1. Nb3RhIr2 in P4/mmm, No. 123: DFT-r2SCAN real part of the dielectric constant at a wavelength of 633 nm 11, ε″(633 nm) 29
2. potassium tellurite in P321, No. 150: HSE06+BSE lowest direct exciton binding energy 1.770 eV, energy of the lowest optically active exciton 3.382 eV, refractive index at λ = 589 nm from the Bethe–Salpeter equation 1.845
3. CaLaNi2Ga4 in Amm2, No. 38: DFT-r2SCAN Ga 4s electron count per atom (filled states) 1.2, occupied Ga 4s band center relative to the Fermi level -6.42 eV, Ga 4p electron count per atom (filled states) 2.3, occupied Ga 4p band center relative to the Fermi level -2.79 eV
4. NaAlSe2O8 in C2/m, No. 12: DFT-r2SCAN εs 7
5. BaSr3F8 in Pm-3m, No. 221, F_{i}: r²SCAN with HSE06 band edges FWHM at room temperature of the luminescence from electron capture by a centre of charge 0 0.66 eV
6. La3Ag2Al in P-3m1, No. 164: PET-OMAD-S (machine-learned potential) lowest zone-centre optic mode frequency (negative when imaginary) 29.65 cm^-1
7. SrZnB2O5 in C2, No. 5: DFT-r2SCAN E_hull 23 meV per atom, cohesion energy 5.93 eV/atom, crystal density 3.97 g/cm^3
8. TiCu2Ga5 in I4/mmm, No. 139: DFT-r2SCAN V/N 14 Å³/atom
9. C6H22Br4N2Sn in P-1, No. 2, 2 GPa: EV93 electron effective mass 1.33 m0
10. FeIrAl2 in I4/mmm, No. 139: DFT-r2SCAN stiffness matrix element C11 303 GPa, stiffness matrix element C12 154 GPa, stiffness matrix element C13 124 GPa, stiffness matrix element C33 389 GPa, stiffness matrix element C44 138 GPa, stiffness matrix element C66 149 GPa
11. NiAs-type IrSn, (0001) surface plane, top layer half a plane of Ir, then Sn: DFT-r2SCAN surface relaxation Δz of the outer Ir atoms (relative to the slab center, outward positive) -0.24 angstrom
12. half-Heusler titanium nickel tin in F-43m, No. 216: HSE06+D3 Debye temperature θD 437 K; vs expt.: Debye temperature = 417 K (calorimetric, low-temperature specific heat)
13. Pd3Pt3Au2 in C2/m: DFT-r2SCAN 4d-projected local density of states at the Fermi level per eV per palladium atom 1.39, 5d-projected local density of states at the Fermi level per eV per platinum atom 1.64, 5d-projected local density of states at the Fermi level per eV per gold atom 0.33
14. Hf5N4 in I4/m, No. 87: DFT-r2SCAN bulk elastic modulus 241 GPa
15. GeSi3 in P-4m2, No. 115, Ga_{Ge}: r²SCAN with HSE06 band edges acceptor ionization energy (-/0) 0.03 eV, (-/0) CTL below the CBM 0.90 eV
16. Rh(O2)F4 in P-1, No. 2: r²SCAN+rVV10 dNN(O–O) 1.19 angstrom, nearest-neighbour bond length d(Rh–F) 1.87 angstrom
17. PNO in Cc, No. 9, under biaxial strain of +3% in the (001) plane: PET-OMAD-S (machine-learned potential) direction-averaged lattice contribution to the thermal conductivity at room temperature 30.28 W/m·K, orientation-averaged phonon thermal conductivity at room temperature for isotopically pure material 30.31 W/m·K
18. Ba2Mn3As2O2 in I4/mmm, No. 139: DFT-r2SCAN electric field gradient Vzz at Ba -2.96 ×10²¹ V/m², electric field gradient asymmetry η at the barium nucleus 0.06, Ba quadrupolar coupling constant CQ (absolute value) 16.9 MHz, highest Ba NQR frequency 8.45 MHz, electric field gradient Vzz at As 1.15 ×10²¹ V/m², electric field gradient asymmetry η at the arsenic nucleus 0.26
19. BaHfN2 in P4/nmm, No. 129: r²SCAN+SOC undoped electrical conductivity over relaxation time at 900 K 0.00063 ×10¹⁸ per Ω m s
20. CaIn2O4 in Fd-3m, holes: HSE06+SOC S at carrier concentration 1e+18 cm⁻³ and T = 600 K 864 μV/K, S at carrier concentration 1e+19 cm⁻³ and T = 600 K 666 μV/K, S at carrier concentration 1e+20 cm⁻³ and T = 600 K 468 μV/K, S at carrier concentration 1e+21 cm⁻³ and T = 600 K 269 μV/K
21. Na4Cd2Si3O10 in C2/c: DFT-r2SCAN electron polaron coupling constant α 2.28, polaron binding energy for electrons 137 meV, conduction-band polaron mass 0.70 m0, Fröhlich coupling constant α for holes 6.73, mean energy of the longitudinal polar phonons 58 meV
22. Cd(0001) on HfO2(100) (polar orthorhombic hafnia structure): r²SCAN+rVV10 with HSE06 band edges Schottky barrier height for electrons 1.42 eV
23. AuSn2 in R-3m, No. 166, +0.75% shear deformation between [11-20] and [0001]: DFT-HSE06 (remark: doubtful) E(ε) − E(0) 0.062 meV per atom, shear stress component 0.115 GPa
24. ZnTe(110) [F-43m]/GeS(100) [Pnma] interface: r²SCAN+rVV10 work of separation per unit area 0.250 J/m², minimum interfacial distance 3.52 angstrom, interfacial dipole -0.0621 eV
25. Mn3Pd4In in I4/mmm, No. 139, 2 GPa: DFT-PBEsol (remark: not the ground state) V/N 15 Å³/atom
26. CuAl3As2Te2 in P-4m2, No. 115: DFT-HSE06 calculated minimum direct band gap 1.59 eV, calculated Eg^SOC 1.44 eV, crystal density 4.53 g/cm^3, energy relative to the most stable decomposition products 17 meV per atom
27. LiSrGdS3 in C2/m, No. 12: DFT-HSE06 calculated energy gap 2.5 eV
28. Ga2Zr5N3 in R-3m, No. 166: DFT-r2SCAN magnetic moment 0.0 μ_B/atom
29. Ca2CoIr in R3m: r²SCAN+rVV10 3d-projected local density of states at the Fermi level per eV per calcium atom 0.25, 3d-projected local density of states at the Fermi level per eV per cobalt atom 0.48, 5d-projected local density of states at the Fermi level per eV per iridium atom 0.29
30. Sr2Rh2CuGe3 in Amm2: DFT-r2SCAN stiffness matrix element C11 173 GPa, stiffness matrix element C12 60.5 GPa, stiffness matrix element C13 51.9 GPa, stiffness matrix element C22 136 GPa, stiffness matrix element C23 74.3 GPa, stiffness matrix element C33 121 GPa
31. CaMg2WO6 in R3: DFT-r2SCAN band center of the strongest IR absorption 499 cm^-1, maximum IR mode intensity 2485 km/mol, sum of IR intensities 9139 km/mol, highest infrared-active longitudinal optical mode frequency 804 cm^-1
32. Ti2VRh in P4/mmm, No. 123: DFT-r2SCAN magnon bandwidth W 398 meV